Tl₂KCsI₄ in P2/m by DFT-HSE06 => calculated E_g^dir 3.67 eV, calculated band-gap energy (incl. SOC) 3.27 eV, calculated minimum direct band gap with spin-orbit coupling 3.30 eV
Mg2NiAu4 in I4/mmm by DFT-r2SCAN => modulus of elasticity in shear 39.7 GPa, Young's modulus 107 GPa, transverse contraction ratio 0.34, crystal density 12.3 g/cm³, bulk modulus B 113 GPa, universal anisotropy 0.66
IrNi3Cu3 in I4mm by MACE-MPA-0 (machine-learned potential) => Hill shear modulus 68.57 GPa, E_VRH 183.4 GPa, C11 294.8 GPa, C12 113.9 GPa, C13 160.1 GPa, C33 232.2 GPa
GaTi₃O in Cmcm by r²SCAN with the coupling to phonons => γ (r2SCAN, with SOC correction if any) 12.38 mJ/(mol K²)
AuCuF₆ in R3̄ by DFT-r2SCAN => energy above the ground-state hull 41 meV/atom, cohesive energy 2.94 eV/atom, crystal density 5.96 g/cm³, formation energy with SOC -1.386 eV/atom
Al₂CaB₂₈ in P1 by DFT-r2SCAN => C45 10.1 GPa, C46 -2.0 GPa, C56 -11.2 GPa
HgCu₃Au₄ in I4/mmm by DFT-PBEsol => crystal density 15.94 g/cm³, average nearest-neighbor distance ⟨d_NN⟩ 2.712 Å, unit cell dimension c 15.46 Å, average distance from the Hg site to its 12 nearest neighbors 2.857 Å
MnPt12Sn3 in P4/mmm by DFT-r2SCAN => intraband plasma frequency 2.54 eV, rms electron group velocity at E_F 2.83 ×10⁵ m/s, product of resistivity and mean free path 24.2 ×10⁻¹⁶ Ω m², ω_p,min 1.45 eV, max. plasma freq. 2.94 eV, ρ_0λ along the best axis 18.9 ×10⁻¹⁶ Ω m²
Cu₆Pd₂AuPt₃ in I4mm by PET-OMat-S (machine-learned potential) => cell volume per atom 13.9 A^3/atom
RbKTeO3 in P321 by DFT-HSE06 => calculated E_g^dir 4.93 eV, calculated band-gap energy (incl. SOC) 4.73 eV, calculated minimum direct band gap with spin-orbit coupling 4.92 eV
Ni₄O₇ in P3m1 by DFT-r2SCAN => net magnetization 0.00 μB per atom
SnIr₄Si₃ in Pm by DFT-r2SCAN => CIELAB lightness L* 71, a* 0.00, b* (CIELAB color) -2, C* 2
Ga₅Sc₄Si₃ in Cm by PET-OMAD-S (machine-learned potential) => cell volume per atom 17.1 A^3/atom
Ti5PtZn2 in I4/mmm by DFT-r2SCAN => number of electrons in occupied 3d states per Ti atom 3.0, Ti 3d-band center vs. E_F (occupied states) -1.47 eV, number of electrons in occupied 5d states per Pt atom 8.9, Pt 5d-band center vs. E_F (occupied states) -3.94 eV, number of electrons in occupied 3d states per Zn atom 9.9, Zn 3d-band center vs. E_F (occupied states) -7.25 eV
Ga4AlN5 in I-4m2, at 2 GPa by DFT-PBEsol => lowest zone-centre optic mode frequency (negative when imaginary) 131.3 1/cm, κ_l,avg (300 K) 113.3 W/(m·K), in-plane (⊥ c) lattice thermal conductivity at 300 K 130.8 W/(m·K), average κ_L at 300 K (isotopically pure) 127.5 W/(m·K)
glassy SiBNH (atomic ratio Si:B:N:H = 5:60:27:8, 2.475 g/cm3) by r²SCAN+rVV10 (remark: a learned potential made the glass; this method failed its lab check; its conductivities tend to be low) => Allen–Feldman (AF) thermal conductivity at T = 300 K 1.42 W/(m·K), thermal diffusivity α at 300 K 0.608 mm²/s
K2InVI6 in R3 by r²SCAN+U+rVV10 => net magnetization 0.00 μB per atom
HgO₂ in C2/m by r²SCAN+rVV10 => formation enthalpy 0.00 eV/atom
CrBa₂N₃ in Cmcm by DFT-r2SCAN => intraband plasma frequency 1.45 eV, rms electron group velocity at E_F 2.17 ×10⁵ m/s, product of resistivity and mean free path 56.9 ×10⁻¹⁶ Ω m², ω_p,min 1.09 eV, max. plasma freq. 1.75 eV, ρ_0λ along the best axis 46.9 ×10⁻¹⁶ Ω m²
Cs2Na3H5 in C2/m by DFT-HSE06 => calculated bandgap energy 3.90 eV
Cu2GeSeS2 in Imm2 by DFT-r2SCAN => magnitude of e²qQ/h at the Ge site 32.4 MHz, Ge NQR frequency ν_NQR (highest line) 5.27 MHz, principal EFG component V_zz at the Se site -30.6 ×10²¹ V/m², EFG asymmetry parameter η at the Se site 0.51, principal EFG component V_zz at the S site 13.4 ×10²¹ V/m², EFG asymmetry parameter η at the S site 0.02
ZrTi2GaC in P4/mmm by DFT-r2SCAN => principal EFG component V_zz at the Zr site -20.0 ×10²¹ V/m², EFG asymmetry parameter η at the Zr site 0.00, magnitude of e²qQ/h at the Zr site 85.2 MHz, Zr NQR frequency ν_NQR (highest line) 25.6 MHz, principal EFG component V_zz at the Ti site -13.5 ×10²¹ V/m², EFG asymmetry parameter η at the Ti site 0.20
LiGaGe-type ZnLiSb, at a temperature of 300 K by DFT-r2SCAN => third-order force as a percentage of the second-order force for classical thermal displacements 25, four-phonon scattering as a percentage of all scattering of heat-carrying phonons 18, percentage of lattice thermal conductivity from wave-like tunnelling 9
Cu₄Ti₂HfSi₄ in Imm2, under biaxial strain of +0.5% in the (010) plane by DFT-r2SCAN => cell volume per atom 14.0 A^3/atom
C14 V₂Zr by r²SCAN + SOC => spin magnetization μ₀M 0.23 T
Sn₃EuCs₄Se₉ in R3 by r²SCAN+rVV10 => average atomic basin volume of cesium from Bader analysis 38.7 Å^3, average atomic basin volume of europium from Bader analysis 21.2 Å^3, average atomic basin volume of tin from Bader analysis 21.4 Å^3, average atomic basin volume of selenium from Bader analysis 38.4 Å^3
MgSe in Pnma by DFT-r2SCAN => bulk elastic modulus 25 GPa; vs measured: MgSe (Fm-3m): bulk modulus = 62.8 GPa (powder, energy-dispersive X-ray diffraction under pressure)
Sc2CoPt3Si4 in P-4m2 by optPBE-vdW => density of states within about 0.4 eV of the Fermi energy 0.505 states/eV per atom
PaYSr₂N₄ in P2/m by r²SCAN shifted to the HSE06 gap => refractive index extrapolated to infinite wavelength 2.53, high-frequency relative permittivity 6.40, index of refraction n for 589 nm light 2.86, long-wavelength birefringence 0.126, Δn(589 nm) 0.232, direct absorption edge (α = 1 μm⁻¹) 2.07 eV
Ga₂CuSc₃ in P3̄m1 by anisotropic Eliashberg theory in r²SCAN => anisotropic Migdal–Eliashberg critical temperature T_c (r²SCAN, SOC-corrected where applicable) 0.1 K
BaC₂O₂N₂ in R3̄c by DFT-r2SCAN => Pugh's ratio B/G 4.02, longitudinal sound velocity 4.24 km/s, S-wave velocity V_S 1.83 km/s, average sound velocity 2.07 km/s, θ_Debye 255 K, lower limit of lattice thermal conductivity 0.75 W/(m·K)
Fe₃Mn₁₃ in Amm2 by DFT-r2SCAN => C44 46.1 GPa, C55 101 GPa, C66 92.0 GPa